As measured, GdSb (NaCl type, Fm-3m, Z = 4) is found to have a unit-cell volume of 240 Å³.
As measured, Eu3Rh8B6 (Fmmm, Z = 4) is found to have a unit-cell volume of 932 Å³.
Fe(SbO2)2 (P42/mbc, Z = 4, powder) was studied experimentally, and its unit-cell volume equals 440 Å³.
As measured, KHF2 (F5_2 type, I4/mcm, Z = 4) is found to have a unit-cell volume of 220 Å³.
As measured, ZrRe2 (MgZn2 type (C14), P63/mmc, Z = 4) is found to have a unit-cell volume of 207 Å³.
Y3ReB7 (Cmcm, Z = 4, diffraction) was studied experimentally, and its unit-cell volume equals 522 Å³.
As measured, Cr (α, bcc, Im-3m, 2 atoms per cell, Pd-containing alloy, lattice constant unchanged from pure Cr) is found to have a unit-cell volume of 24 Å³.
As measured, Ca2Zn2CuP3 (P63/mmc, Z = 2, diffraction) is found to have a unit-cell volume of 305 Å³.
As measured, Gd2TeO2 (I4/mmm, Z = 2, powder X-ray diffraction) is found to have a unit-cell volume of 197 Å³.
As measured, C12H12Cl2CuN8O8 (C2/m, Z = 2, 296 K, diffraction) is found to have a unit-cell volume of 926 Å³.
NbIr (P4/mmm, Z = 1, diffraction) was studied experimentally, and its unit-cell volume equals 31 Å³.